Calculations on Sr4H4I3Br in Pmm2 with r²SCAN yield a r2SCAN-calculated ε_inf of 4.00.
Calculations on YOs2 in Fd-3m with r²SCAN yield a shear modulus G of 29.6 GPa and a Young's modulus of 84.9 GPa.
Calculations on trinickel silicide in Pm-3m with GGA-PBEsol yield a shear modulus (VRH average) of 117.9 GPa, a Hill-averaged Young's modulus of 303.8 GPa, an elastic modulus C11 of 351.7 GPa, an elastic modulus C12 of 182.3 GPa, an elastic modulus C44 of 147.2 GPa and a polycrystalline Poisson's ratio ν (Hill average) of 0.288. In the lab, Ni3Si (Pm-3m) shows a Young's modulus of 139.3 GPa.
With GGA-PBE, we obtain for Zr3Al in Pm-3m a DOS within ~0.2 eV of E_F of 0.753 states/eV per atom and an average v_F of 3.210 10⁵ m/s.
Calculations on ordered Mg0.25Zn0.75F2 in Immm with PBE+D3(BJ) (remark: doubtful: it includes the strain energy of another functional's geometry) yield a formation energy per atom of -2.6 eV atom⁻¹.
With r2SCAN+rVV10, we obtain for Heusler Ru2TiSn in Fm-3m a mass density of 10.11 g/cm³ and an E_coh of 6.11 eV atom⁻¹.
With PET-OMAD-S (machine-learned potential), we obtain for antifluorite lithium selenide in Fm-3m a shear modulus (VRH average) of 23.86 GPa, a Hill-averaged Young's modulus of 57.94 GPa, an elastic modulus C11 of 63.38 GPa, an elastic modulus C12 of 18.98 GPa, an elastic modulus C44 of 25.04 GPa and a polycrystalline Poisson's ratio ν (Hill average) of 0.214.
Calculations on half-Heusler titanium cobalt antimonide in F-43m with GGA-PBEsol (remark: doubtful) yield an orientationally averaged effective hole mass (harmonic average) of 0.761 m0. Experimentally, it has a hole mass of 1.9 m_e (half-Heusler C1b, single crystal, heavy holes, ARPES).